First-principles data

At the HSE level, As₂BaCdSr [Cmc2₁, no. 36] shows a calculated energy band gap of 1.21 eV.
At the HSE level, cotunnite-type calcium dihydride shows a calculated energy band gap of 4.06 eV.
At the HSE level, AgO₈W₂Y [C2/m, no. 12] shows a calculated energy band gap of 4.52 eV.
According to HSE, Mn₃(PO₄)₂ (trimanganese bis(orthophosphate)) [P2₁/c, no. 14] has a calculated energy band gap of 4.61 eV.
According to HSE, CoGa₂Ir(1 1 0) surface [P4/mmm, no. 123] (8.3 Å film) has a calculated energy band gap of 0.00 eV.
According to HSE, Ga₂GeSe [I-42d, no. 122] has a calculated energy band gap of 1.20 eV.
According to GGA-PBEsol, Al₆NiPtTi₄ [Imm2, no. 44] has a calculated energy band gap of 0.00 eV.
At the HSE level, a random alloy of ZnCr0.5Fe1.5O4 [Fd-3m] shows a calculated energy band gap of 2.87 eV.
According to HSEsol, BaS₂ (barium disulfide) [Pna2₁, no. 33] has a calculated energy band gap of 3.20 eV. Measurements on BaS2 (C2/c) find a band gap of 2.7 eV (film, 295 K, optical transmission).
At the r²SCAN+rVV10 level, TlC6OF5 [P-1] shows a calculated energy band gap of 2.74 eV.
According to HSE, Sc2ZnIn [Fm-3m] has a calculated energy band gap of 0.00 eV.
According to r²SCAN, Ti3Nb3Sn2 [R32] has a calculated energy band gap of 0.00 eV.